As measured, ZnO (wurtzite, P63mc, 4 atoms per cell, ceramic, synchrotron powder XRD) is found to have a unit-cell volume of 47.67 Å³.

Li2RhF6 (P42/mnm, Z = 2, diffraction) was studied experimentally, and its unit-cell volume equals 194.9 Å³.

As measured, ThC (NaCl type, Fm-3m, Z = 4) is found to have a unit-cell volume of 152.1 Å³.

Tm5Rh2In4 (Pbam, 22 atoms per cell, 295 K, powder X-ray Rietveld refinement) was studied experimentally, and its unit-cell volume equals 502.6 Å³.